Crystal & Symmetry & System & experiment & Functional & Remark & Result \\
\hline
Ba4Au3Ge5 & P-6m2 & - & - & r2SCAN & - & average Bader volume of Ba 28.1 Å^3; average Bader volume of Au 30.1 Å^3; average Bader volume of Ge 27.4 Å^3 \\
BeSiAsP & I2$_{1}$2$_{1}$2$_{1}$ & (001) face, outermost layer a half-occupied layer of As, subsurface BeSi, from the bulk band edges & - & HSE06 & - & surface electron affinity (EA) 4.5 eV \\
Ca$_{3}$Al$_{2}$P$_{4}$ & C2/c & - & - & HSE06 with spin-orbit coupling where it matters, averaged at 300 K, over all directions & - & average hole effective mass (HSE06) 0.41 m_0 \\
Pt$_{2}$B & P2$_{1}$/c & - & - & r2SCAN & - & resistivity–mean free path product along the worst axis 13.5 ×10⁻¹⁶ Ω m² \\
cubic antiperovskite Na$_{3}$OCl & - & $\mathrm{O_{Cl}}$ center & - & r²SCAN with HSE06 band edges & - & spectral width of the emission at T = 300 K (e⁻ capture, initial q = 0) 0.66 eV \\
ZrW$_{2}$O$_{8}$ (zirconium tungstate) & C2/c & - & ZrW2O8 (P213): band gap 4.0 eV & HSE06 & - & calculated VBM–CBM gap 5.0 eV \\
NiPdPt & Cmcm & - & - & r2SCAN & - & unscreened Drude plasma frequency ħω_p 5.33 eV; minimum Drude plasma frequency over polarization directions 4.46 eV; lowest plasmon frequency 23.93 eV; −Re(ε)/Im(ε) at a wavelength of 633 nm 0.64; fraction of incident sunlight absorbed by an opaque specimen 29 %; luminous transmittance T$_{lum}$ for a 10 nm thin film 19 % \\
YCrSeO$_{6}$ & P-31c & (0001) face, outermost layer a half-occupied layer of CrSe, subsurface 3 O, from the bulk band edges & - & HSE06 & - & surface ionization potential 6.1 eV \\
Na$_{3}$VBr$_{6}$ & C2 & - & - & r²SCAN+U+rVV10 & - & θ$_{CW}$ 0.082 K \\
SrAu$_{2}$Bi$_{2}$ & I4/mmm & - & - & r²SCAN+rVV10 & - & resistivity–mean free path product along the worst axis 120 ×10⁻¹⁶ Ω m² \\
β-silicon nitride & - & $\mathrm{O_{i}}$-$\mathrm{O_{i}}$ pair & - & PBE0 & O_i–O_i(-4) may not be converged; O_i–O_i can rearrange into a lower defect; the host may rearrange around O_i(-2) & binding energy for $\mathrm{O_{i}}$′′ + $\mathrm{O_{i}}$′′ ⇌ ($\mathrm{O_{i}}$–$\mathrm{O_{i}}$)′′′′ (energy released on pairing) -1.29 eV \\
Sc$_{3}$Ni$_{2}$Si$_{4}$ & C2/m & - & - & r2SCAN & - & interband part of Im ε(ω) at a photon energy of 3 eV 13; interband part of Im ε(ω) at a photon energy of 5 eV 9.9 \\
CaPt$_{6}$B$_{3}$ & Cm & - & - & r2SCAN & - & color coordinate L* 80; CIE 1976 a* coordinate 2; CIE b* 4; CIELAB chroma 4 \\
AgZnVS$_{2}$O$_{2}$ & C2 & - & - & PBEsol+U & - & electron band mass 1.27 m_0 \\
BaAg$_{8}$S$_{5}$ & P2$_{1}$/m & - & - & r²SCAN shifted to the HSE06 gap & - & calculated absorption threshold measured from the band-gap energy 0.75 eV; absorption threshold for vertical transitions at α = 10 μm⁻¹ 2.60 eV; α$_{dir}$(589 nm) 1.3 per μm; ideal solar cell efficiency η (thickness L = 0.5 μm, direct absorption) 12.8 % \\
K$_{x}$Na$_{1-x}$SbO$_{3}$ (x = 0.5)/Ca$_{x}$Pb$_{1-x}$TiO$_{3}$ (x = 0.5) heterostructure, pseudomorphic on Ca$_{0.5}$Pb$_{0.5}$TiO$_{3}$(001) & - & - & - & a dielectric-dependent hybrid+SOC & this method failed a lab check: barrier for electrons & CBM of the second layer relative to the first layer 1.715 eV \\
clinopyroxene MgGeO3 & C2/c & Cl on O's site, site 8f at 0.12 0.26 0.12, in the growth that favours it most & - & r²SCAN with HSE06 band edges & - & defect formation enthalpy with the Fermi energy at midgap 1.43 eV \\
Ba(PF$_{6}$)$_{2}$ (barium hexafluorophosphate) & P-4m2 & p-type transport & - & r²SCAN+SOC & The holes are so heavy that they may hop rather than move in bands, which the calculation assumes & Seebeck coefficient at 600 K and a carrier concentration of 1e+18 cm⁻³ 855 μV/K; Seebeck coefficient at 600 K and a carrier concentration of 1e+19 cm⁻³ 657 μV/K; Seebeck coefficient at 600 K and a carrier concentration of 1e+20 cm⁻³ 458 μV/K; Seebeck coefficient at 600 K and a carrier concentration of 1e+21 cm⁻³ 258 μV/K \\
ThPuO4 & R-3m & - & - & r²SCAN+U & - & abs(m$_{spin}$) on Pu (SOC) 3.52 μ_B; net μ$_{spin}$ (SOC) 3.86 μB per formula unit \\
Hf$_{2}$RhPt & Cmcm & - & - & r2SCAN & - & orbital-resolved DOS at E$_{F}$ for Hf 5d (eV⁻¹ per Hf atom) 0.48; orbital-resolved DOS at E$_{F}$ for Rh 4d (eV⁻¹ per Rh atom) 0.27; orbital-resolved DOS at E$_{F}$ for Pt 5d (eV⁻¹ per Pt atom) 0.12 \\
BaIrSnGe & P4/nmm & - & - & r2SCAN & - & color coordinate L* 76; CIE 1976 a* coordinate 1; CIE b* 13; CIELAB chroma 13 \\
bixbyite dysprosia & - & negative charge carriers (e⁻) & - & HSE06 & - & (PF/τ)_max (300 K) 2.8 ×10¹⁰ W/(m K² s); (PF/τ)_max (600 K) 7.6 ×10¹⁰ W/(m K² s); (PF/τ)_max (900 K) 13 ×10¹⁰ W/(m K² s) \\
Sc$_{2}$Ag$_{3}$Sb$_{3}$ & Cmcm & - & - & r²SCAN+rVV10 & - & total magnetic moment per atom 0.0 μ_B/atom \\
Cd4S3Se & I4/mmm & - & - & r2SCAN & - & unit cell dimension a 5.517 angstrom; c-axis lattice parameter 11.02 angstrom; theoretical density 6.188 g cm⁻³; average nearest-neighbor distance 2.727 angstrom \\
Heusler Fe$_{2}$VGa & - & double counting: fixed, bands: r2scan, kelvin: 600 & - & r²SCAN+DMFT at 600 K with a fixed double counting, paramagnetic & - & paramagnetic DMFT band gap 0.0 eV; DMFT long-time local moment along one axis in the paramagnetic state, maximum over sites 0.07 μ_B; largest equal-time local moment along one axis in DMFT 1.71 μ_B \\
CuAu-I ordered In$_{0.5}$Ga$_{0.5}$As & P-4m2 & - & - & r²SCAN+SOC & The undoped crystal's own electrons and holes change the coefficient by 10 μV/K or more up to 10¹⁸ per cm³ at 600 K and up to 10¹⁹ at 900 K, and the second set's often at heavier doping and lower temperature too. Those values, of which some even have their sign reversed, hang on the gap, and on giving electrons and holes the same relaxation time. r2SCAN usually makes a gap too narrow. HSE06 gives these bands a gap of 0.59 eV & intrinsic carrier conc. (T = 300 K) 3.9e+15 cm⁻³; intrinsic carrier conc. (T = 600 K) 2.2e+17 cm⁻³; intrinsic carrier conc. (T = 900 K) 1.2e+18 cm⁻³ \\
AuZn$_{13}$ & C2/m & - & - & r2SCAN & - & resistivity–mean free path product along the worst axis 17.5 ×10⁻¹⁶ Ω m² \\
Cs$_{3}$Sr$_{2}$Br$_{7}$ & I4/mmm & - & - & r²SCAN+rVV10 & - & hole eff. mass (ab plane) 4.8 m_0; c-axis hole mass m$_{h}$,c 4.8 m_0 \\
Mg4NiRh & I422 & - & - & r2SCAN & - & average Bader charge of Mg 1.42 e; average Bader charge of Ni -2.22 e; average Bader charge of Rh -3.47 e \\
double perovskite Ca$_{2}$InSbO$_{6}$ & - & negative charge carriers (e⁻) & - & r²SCAN+SOC & - & Seebeck coefficient at 300 K and a carrier concentration of 1e+18 cm⁻³ -381 μV/K; Seebeck coefficient at 300 K and a carrier concentration of 1e+19 cm⁻³ -193 μV/K; Seebeck coefficient at 300 K and a carrier concentration of 1e+20 cm⁻³ -59 μV/K \\
Cs$_{2}$NaFeF$_{6}$ & Fm-3m & - & - & TPSS & - & maximum local spin moment 4.170 μ_B \\
BaDy2PdO5 & P4/mbm & at 600 K & - & r2SCAN & - & cutoff frequency for 50% of the phonon heat transport in 100 nm grains 77 cm⁻¹; cutoff frequency for 90% of the phonon heat transport in 100 nm grains 403 cm⁻¹ \\